Simulation summary

MnO2 [Pbcn]; DFT (r2SCAN); energy above competing phases 15 meV/atom
CdGa4Sb4Te [Imm2]; hybrid DFT (HSE06); theoretical least direct gap 0.86 eV [experiment: CdGa4Sb4Te (alloy, F-43m): band gap = 0.8 eV (300 K, handbook value)]
trigonal AsCa<sub>2</sub>Cl [P3m1, trigonal]; DFT (PBEsol); static dielectric constant 9.9
rhombohedral AsCl<sub>6</sub>Li [R-3, rhombohedral]; DFT (PBEsol); shear modulus (Hill average) 8.39 GPa; Young's modulus (Hill average) 21.67 GPa; elastic constant C11 26.07 GPa; elastic constant C12 8.58 GPa; elastic constant C13 12.57 GPa
antifluorite potassium sulfide, at 3 GPa; HSE06@PBE; theoretical band gap 3.71 eV
WAl2 [Fm-3m]; hybrid DFT (HSE06); largest atomic moment 1.47 μB; magnetisation 0.42 T
LiScSe2 [Fd-3m]; r2SCAN+rVV10; formation energy -1.84 eV/atom
orthorhombic BaO<sub>6</sub>PbTi<sub>2</sub> [Pmm2, orthorhombic]; DFT (PBE); static dielectric constant 43.7
Ni3CuIn2 [P-6m2], on the lattice of Ni3AgIn2; DFT (r2SCAN); theoretical band gap 0.00 eV
clausthalite (lead selenide), -1% uniaxial strain along [001]; GW (G0W0@PBE); theoretical smallest direct gap 0.569 eV [experiment: unstrained PbSe (rocksalt, Fm-3m): smallest direct gap = 0.29 eV (300 K)]
tetragonal CHfNTi [P4/mmm, tetragonal]; DFT (r2SCAN); formation energy -1.53 eV/atom
LiNbO3-type FeInO3 [R3c]; DFT (r2SCAN); magnetisation μ0M in r2SCAN 0.00 T
tetragonal B<sub>2</sub>CuPS<sub>2</sub> [I-4m2, tetragonal]; r2SCANh; formation energy -0.40 eV/atom
TiMo3C4 [P-6m2]; MACE-MPA-0 (machine-learned potential); shear modulus (Hill average) 132.3 GPa; Young's modulus (Hill average) 354.8 GPa; elastic constant C11 560.6 GPa; elastic constant C12 256.9 GPa; elastic constant C13 267.8 GPa; elastic constant C33 646.8 GPa
cubic F<sub>6</sub>K<sub>2</sub>LiV [Fm-3m, cubic]; PET-OMat, quasi-harmonic to first order (on a structure that the potential relaxed and DFT didn't); mean linear thermal expansion at 300 K by a learned potential 42.1 10⁻⁶/K; mean Grüneisen parameter at 300 K by a learned potential 1.96; thermal expansion along a at 300 K by a learned potential 42.1 10⁻⁶/K; thermal expansion along b at 300 K by a learned potential 42.1 10⁻⁶/K; thermal expansion along c at 300 K by a learned potential 42.1 10⁻⁶/K
tetragonal Br<sub>2</sub>Cl<sub>4</sub>Cs<sub>2</sub>Sn [I4/mmm, tetragonal]; PET-OMat-S (machine-learned potential); shear modulus (Hill average) 4.15 GPa; Young's modulus (Hill average) 10.61 GPa; highest zone-centre vibration of the computed cell 272.3 cm⁻¹; Poisson's ratio (Hill average) 0.280; longitudinal speed of sound in a polycrystal 1.974 km/s; transverse speed of sound in a polycrystal 1.091 km/s
Bi2InSbS6 [Cm], sheet, 2 layers; PBE+D3(BJ); cleavage energy 0.39 J/m2
orthorhombic silicon monotelluride [Cmc2<sub>1</sub>, orthorhombic]; hybrid DFT (HSE06); theoretical band gap 0.99 eV [experiment: SiTe (amorphous): optical gap = 1.24 eV (mobility edge to mobility edge transition, pump-probe reflectivity)]
monoclinic F<sub>5</sub>ThTl [P2<sub>1</sub>/m, monoclinic]; hybrid DFT (HSE06); theoretical band gap 5.46 eV
rhombohedral BaHf<sub>3</sub>P<sub>4</sub> [R-3m, rhombohedral]; DFT (PBE); density 7.91 g/cm³; energy above competing phases 48 meV/atom; cohesive energy 5.58 eV/atom; states at Fermi level 0.27 per eV per atom
CaS [F-43m], P substituting for S, 1 in 16; DFT (r2SCAN); theoretical widest gap near the Fermi level 2.808 eV; theoretical gap between filled and empty levels 0.000 eV [experiment: undoped CaS (Fm-3m): band gap = 4.43 eV]
Ba2BiTaO6 [R-3]; DFT (PBEsol); formation energy -2.66 eV/atom
tetragonal N<sub>4</sub>PRe [I-4, tetragonal]; r2SCAN+rVV10; density 4.19 g/cm³; cohesive energy 5.17 eV/atom
CaAl2Si2-type BaCd2As2 [P-3m1]; DFT (PBEsol); theoretical smallest direct gap 0.242 eV [experiment: band gap = 0.4 eV (CaAl2Si2-type trigonal, ceramic, four-probe electrical resistivity versus temperature)]